First-principles data

- rhombohedral CaBi2O3(TeO3) in R3, No. 146: DFT-r2SCAN cell volume per atom 15.8 A^3/atom
- monoclinic Y4RhGa in C2/c, No. 15: DFT-r2SCAN cell volume per atom 26.4 A^3/atom
- monoclinic TaNbAs4 in P2/m, No. 10, 1/1 superlattice: MACE-MPA-0 (machine-learned potential) cell volume per atom 18.1 A^3/atom
- tetragonal HfTiNbPb in P4mm, No. 99: DFT-PBEsol cell volume per atom 19.6 A^3/atom
- Ba2CeAg5S6 in C2/m: DFT-r2SCAN cell volume per atom 23.8 A^3/atom
- tetragonal ScAu4 in I4/m, No. 87: DFT-r2SCAN cell volume per atom 17.7 A^3/atom
- monoclinic Mg10GdY in C2/m, No. 12: HSE03 cell volume per atom 24.8 A^3/atom
- monoclinic Zr4Ta4SiGe3 in Pm, No. 6: DFT-r2SCAN cell volume per atom 18.3 A^3/atom
- SnPb2STe2 in Imm2: DFT-PBEsol (remark: doubtful: it relaxed to a cell whose proportions differ from the given one's by over 8%) cell volume per atom 30.0 A^3/atom
- triclinic MgSc2WTe6 in P-1, No. 2: r2SCAN+rVV10 cell volume per atom 27.9 A^3/atom
- monoclinic Ag3Zn2F8 in C2/m, No. 12: DFT-r2SCAN cell volume per atom 14.5 A^3/atom
- triclinic LiSrAl3N4 (strontium lithium nitridoaluminate) in P-1, No. 2: optB88-vdW cell volume per atom 11.6 A^3/atom
- monoclinic AgSnSbTe3 in P21/m, No. 11: r2SCAN+rVV10 cell volume per atom 30.0 A^3/atom
- triclinic TmMoO4Br in P-1, No. 2: DFT-r2SCAN cell volume per atom 17.2 A^3/atom
- tetragonal Zn2SeTe in P4/mmm, No. 123: vdW-DF2 cell volume per atom 24.1 A^3/atom
- In2Ga2AsP2Sb in P2, at 1.5 GPa: DFT-r2SCAN cell volume per atom 25.1 A^3/atom
- tetragonal CeIr2Sn2 in P4/nmm, No. 129: DFT-PBEsol cell volume per atom 21.0 A^3/atom [expt.: volume 20.33 Å³/atom (diffraction)]
- LaFe12B6 in R-3m: DFT-r2SCAN cell volume per atom 10.7 A^3/atom
- Ti3Mn3N in Fd-3m: DFT-PBEsol cell volume per atom 11.8 A^3/atom
- rhombohedral InTe (indium monotelluride) in R-3m, No. 166: r2SCAN+rVV10 cell volume per atom 35.9 A^3/atom [expt.: InTe (Fm-3m): volume 29.22 Å³/atom (diffraction)]
- orthorhombic tungsten semicarbide: DFT-PBEsol cell volume per atom 12.3 A^3/atom
- orthorhombic Ba2CdAsP in Cmc21, No. 36: r2SCAN+rVV10 cell volume per atom 31.2 A^3/atom
- tetragonal Pt3IrSi2 in P-4m2, No. 115: PET-MAD-S 1.6 (machine-learned potential) cell volume per atom 15.2 A^3/atom
- tetragonal Cu2InSnSe4 in I-42m, No. 121: r2SCAN+rVV10 cell volume per atom 25.1 A^3/atom
- Cu2Te in Cmcm, +1% biaxial strain in the (010) plane: rVV10 cell volume per atom 20.5 A^3/atom
- hexagonal MgNi4B in P6/mmm, No. 191: DFT-r2SCAN cell volume per atom 11.4 A^3/atom
- hexagonal RhCo3 in P-6m2, No. 187: PET-OMat-S (machine-learned potential) cell volume per atom 11.8 A^3/atom
- orthorhombic Co2N (dicobalt nitride) in Pnnm, No. 58: DFT-r2SCAN cell volume per atom 9.2 A^3/atom [expt.: volume 9.52 Å³/atom (diffraction)]
- PbSc2S4 in Pnma: DFT-r2SCAN cell volume per atom 21.7 A^3/atom [expt.: volume 21.40 Å³/atom (diffraction)]
- orthorhombic Ag2FeSnSe4 in Pmn21, No. 31: PET-OMat-S (machine-learned potential) (remark: not the ground state) cell volume per atom 26.9 A^3/atom
- LaRh4Ge6 in I-42m: DFT-r2SCAN cell volume per atom 17.9 A^3/atom
- monoclinic Rh3PtSn4 in Pm, No. 6: DFT-r2SCAN cell volume per atom 19.0 A^3/atom